Simulation summary

| crystal | space group | case | method | calculated lowest direct bandgap [eV] | expt. |
|---|---|---|---|---|---|
| orthorhombic Tl₂PdS₂ | #36 | in the K₂PdS₂ lattice | HSE06 | 0.949 | - |
| trigonal CsPbTlCl₆ | #149 | (112̄0)-plane biaxial strain: +2%, cell clamped out of plane | HISS | 3.668 | - |
| wurtzite SiGe | #186 | - | HSE06 | 1.069 | - |
| rhombohedral Ca₂LaTaO₆ | #148 | under 10 GPa | HSE06 | 5.596 | - |
| trigonal LaAgCdSb₂ | #156 | shear strain of +3% between the [112̄0] and [11̄00] directions | SCAN | 0.510 | - |
| orthorhombic PNO | #24 | - | HSE06 | 7.224 | - |
| 1T-HfSe₂ | - | shear strain of +1.12% between the [112̄0] and [11̄00] directions | r²SCAN+D3(BJ) | 1.707 | unstrained HfSe2 (1T, P-3m1): smallest direct gap = 2.02 eV (reflectivity) |
| triclinic C₂₀H₁₈N₄ | #2 | - | GW (G₀W₀@r²SCAN) | 3.774 | - |
| triclinic C₂₆H₁₀N₄ | #2 | under 6 GPa | r²SCAN+D3(BJ) | 0.420 | - |